Simulation summary

r²SCAN predicts that Cu3 Ir1 La2 Sn4 (P-4m2) has a total DOS at the Fermi energy calculated with SOC of 0.48 per eV per atom. r2SCAN with HSE06 band edges predicts that an O interstitial in O6 Sc1 Y3 (Cmc21) (in the growth that favours it most) has a formation energy (E_F = E_g/2) of 0.64 eV. Experiment gives K2 O1 (Fm-3m) a volume of 22.22 Å³/atom (diffraction). LDA gives K2 O1 (P42/mnm) a mean atomic volume of 24 Å3/atom. As measured, Zr(H2PO4)(PO4)·2H2O (P21) has a volume of 11.48 Å³/atom (diffraction). r2SCAN+rVV10 predicts that Zr(H2PO4)(PO4)·2H2O (P21) has a mean atomic volume of 11 Å3/atom. r2SCAN+rVV10 predicts that a-Zn0.46Mg0.28Hf0.21In0.05Ox (remark: a learned potential made the glass) has a density ρ of 6.055 g/cm3, a Young's modulus E of 106.418 GPa, an avg. CN of cations of 4.836, a mean nearest-neighbour bond distance of 2.036 Å and a formation energy per atom of -2.471 eV/atom. r²SCAN gives Au2 Pd3 Sb2 (C2/m) a calculated fundamental gap including spin–orbit effects of 0.00 eV. r²SCAN gives Au2 Ni1 Zr6 (P-62m) a modulus of elasticity in shear of 25.3 GPa, an elastic modulus of 71.1 GPa, a Poisson's ratio of 0.40, a density ρ of 9.10 g/cm3, an inverse volume compressibility of 121 GPa and a universal elastic anisotropy index of 0.26. r²SCAN gives Eu3 Ga5 (Cmcm) (remark: metallic, and in good metals electrons carry most of the heat) a K/G of 1.39, a longitudinal wave speed c_L of 3.73 km/s, a v_t of 2.26 km/s, an average speed of sound of 2.50 km/s, a θ_D of 261 K and a glass limit of κ_lat of 0.56 W/(m K). r2SCAN+U gives Bi1 Ca2 Cr1 O6 (P21/m) (at 300 K) a lattice thermal conductivity of 3.6 W/(m K), a κ_L (isotopically pure) of 3.6 W/(m K), a lattice thermal conductivity including grain-boundary scattering (100 nm grains) of 2.7 W/(m K), a phonon thermal diffusivity D_ph of 1.3 mm²/s, an isochoric volumetric heat capacity of 2.72 MJ/(m³ K) and a mode-heat-capacity-weighted average anharmonic linewidth as a percentage of frequency of 3.1. r²SCAN gives C1 Ta1 Zr1 (C2/m) a total DOS at the Fermi energy calculated with SOC of 0.46 per eV per atom and a cohesive energy E_c including the spin-orbit interaction of 7.57 eV/atom. r2SCAN+rVV10 predicts that Cs1 Hf1 Li1 Se3 (Cmcm) has an electron effective mass m* of 0.54 m₀. r²SCAN gives Ir3 La5 (P4/ncc) a modulus of elasticity in shear of 13.7 GPa, an elastic modulus of 38.4 GPa, a Poisson's ratio of 0.40, a density ρ of 9.72 g/cm3 and an inverse volume compressibility of 61.9 GPa. r²SCAN gives Ga1 In3 O12 Y4 (P-1) an a-axis length of 5.418 Å, a b-axis length of 5.753 Å, a unit-cell parameter c of 8.024 Å, a density ρ of 6.386 g/cm3 and a mean distance to the closest neighbouring atom of 2.113 Å. r2SCAN+U gives Mg1 Ni1 O4 Si1 (Pnma) a K/G of 1.76, a longitudinal wave speed c_L of 8.02 km/s, a v_t of 4.56 km/s, an average speed of sound of 5.07 km/s, a θ_D of 696 K and a glass limit of κ_lat of 2.0 W/(m K). r²SCAN gives a (311)-oriented δ-VN surface (top layer a half layer of V, then N) a surface energy γ of 2.0 J/m². r²SCAN gives MoSi2 on BeTe(001) an interface energy per unit area of 2.32 J/m². In experiments on GaTe0.5Se0.5 (alloy, monoclinic, C2/m), the band gap is 1.8 eV (nanostructure, photoluminescence). r2SCAN+D3(BJ) gives neutral antisite Se on the Ga sublattice (site 4 of 4) in ordered GaTe0.5Se0.5 (P-1) (32-atom cell) a calculated widest DOS gap near the Fermi level E_F of 0.425 eV and a calculated energy separation between the highest filled and lowest empty states of 0.425 eV. r2SCAN with HSE06 band edges predicts that antisite Ti on the Zn sublattice in ilmenite-type ZnTiO3 (R-3) (remark: further charges may be stable) has a no-phonon line energy for hole trapping by the defect in charge state +1 of 3.56 eV, a relaxation energy for hole capture in charge state +1 of 0.62 eV, an avg. phonon energy (h⁺ capture at q = +1) of 78 meV and a luminescence peak if a centre of charge +1 captures a hole radiatively of 2.94 eV. HSE06+SOC gives electrons as charge carriers in Ag1 Cu1 Se4 Sn1 Zn1 (I-4) a Seebeck coefficient S at T = 600 K and doping concentration 1e+18 cm⁻³ of -301 uV/K, a Seebeck coefficient S at T = 600 K and doping concentration 1e+19 cm⁻³ of -134 uV/K and a Seebeck coefficient S at T = 600 K and doping concentration 1e+20 cm⁻³ of -80 uV/K. r2SCAN+rVV10 predicts that CoNiBe2 (P4/mmm) has an incompressibility of 212 GPa. r2SCAN+U shifted to the HSE06 gap predicts that F4 Mn3 O2 (Pmn21) has a calculated absorption threshold measured from the band-gap energy of 0.03 eV, an E_onset (direct absorption, α = 10/μm) of 1.45 eV, an α_dir(589 nm) of 19 per μm and an ideal solar conversion efficiency of a 0.5 micron thick PV cell without phonon-assisted absorption of 31.9 %. r²SCAN predicts that Cu1 Mo2 O7 (P2/c) has an incompressibility of 34 GPa. PBEsol gives ScBiS3 (R3c) a mean atomic volume of 23 Å3/atom. r²SCAN predicts that Ta8 Ti1 W2 (C2/m) has a formation energy per atom of 0.0 eV/atom.